| formula | cell volume [Å³], lab-measured |
|---|---|
| Cs2SeCl6 (Fm-3m, Z = 4, diffraction) | 1080 |
| H5C3N3O2 (Pbca, Z = 8, 293 K, diffraction) | 952.9 |
| TaCr2 (C15, Fd-3m, 24 atoms per cell) | 340.8 |
| LiMnO2 (Pmmn, Z = 2, diffraction) | 73.83 |